Computed values

Calculations on Rb2KBF6 (space group #225) with HSE06 yield a calculated energy band gap of 8.61 eV.
Calculations on Hf2O3(SeO3) (space group #14) with HSE06 yield a calculated energy band gap of 5.04 eV.
Calculations on ReAlSi (space group #44) with r2SCAN yield a calculated energy band gap of 0.56 eV.
Calculations on Zn2(TeO3)Cl2 (space group #56) with HSE06 yield a calculated energy band gap of 5.08 eV.
With PBEsol0, we obtain for YSc2N3 (space group #164) (+2% [0001] uniaxial strain) (remark: doubtful: the step to a band edge, which was taken from another method's bands, may not hold here) a calculated energy band gap of 1.54 eV.
With r2SCAN+rVV10, we obtain for CuAlI4 (space group #82) a calculated energy band gap of 2.99 eV.
With HSE06@PBE, we obtain for AsTaF8 (space group #65) (keeping the SbTaF8 lattice) a calculated energy band gap of 3.99 eV.
With PBE, we obtain for CdZnSe2 (space group P3m1) (at 2 GPa) a calculated energy band gap of 0.85 eV. Measurements on CdZnSe2 (alloy, F-43m) at ambient pressure find a band gap of 2.1 eV (experimental value quoted from Adachi's 2009 compilation).
With HSE06, we obtain for Li4CaSn4Te7 (space group P3m1) a calculated energy band gap of 0.72 eV.
With r2SCAN+U, we obtain for MnPtI6 (space group P312) a calculated energy band gap of 1.17 eV.
Calculations on tetragonal thallium indium ditelluride (space group #140) with LDA (remark: doubtful: the gap is so narrow that the bands may be crossed or inverted) yield a calculated energy band gap of 0.04 eV. As measured, it has a band gap of 0.86 eV (indirect).
With GW (G0W0@PBE), we obtain for NaCl-type barium selenide a calculated energy band gap of 3.07 eV. Measurements on it find a band gap of 3.58 eV.
With HSE06, we obtain for LiLuO2 (space group #141) a calculated energy band gap of 6.04 eV.
With HSE06, we obtain for CaBe2P2 (space group #164) a calculated energy band gap of 1.36 eV.
Calculations on LaTiBO5 (space group #144) with r2SCAN yield a calculated energy band gap of 3.65 eV.
Calculations on Pd3Br2Cl4 (space group #12) with HSE06 yield a calculated energy band gap of 1.95 eV.
Calculations on double perovskite Cs2CuInBr6 (external pressure of 1.5 GPa) with PBEsol yield a calculated energy band gap of 0.00 eV.
With r2SCAN, we obtain for MgCuSn (space group #131) a calculated energy band gap of 0.00 eV.
With GW (G0W0@r2SCAN), we obtain for SrSeF6 (space group Fm-3m) a calculated energy band gap of 8.13 eV.
Calculations on CoNiBe2 (space group #225) with LDA yield a calculated energy band gap of 0.00 eV.
Calculations on RbTl2BS3 (space group #11) with HSE06 yield a calculated energy band gap of 2.17 eV.
Calculations on Ag3Sn (space group Pm-3m) with PBE yield a calculated energy band gap of 0.00 eV. In experiments on Ag3Sn (Pmmn), the band gap is 0 eV (a metal, no gap).
Calculations on MgNiAs (space group #216) with PBEsol yield a calculated energy band gap of 0.00 eV.
Calculations on CsSnP (space group #186) with HSE06 yield a calculated energy band gap of 1.02 eV.